Computed values

| crystal | symmetry | case | method | remark | result | experimental value |
|---|---|---|---|---|---|---|
| orthorhombic TiSe₃ | Pmmn, orthorhombic | temperature: 600, doping: 21 | scattering in proportion to the density of states in r²SCAN with spin-orbit coupling | - | S (n-type, 10²¹ cm⁻³, 600 K, 1/τ ∝ DOS) -82 uV/K; Seebeck coefficient at 600 K and a hole concentration of 10²¹ cm⁻³ with a scattering rate proportional to the density of states 52 uV/K | - |
| zinc-blende BP | F4̄3m, cubic | -1.2% (001) biaxial strain | DFT-PBEsol | without LO-TO splitting | top zone-centre optical mode 827 cm⁻¹ | unstrained BP (zinc blende, F-43m): highest zone-centre phonon 794 cm⁻¹ (300 K, Raman scattering) |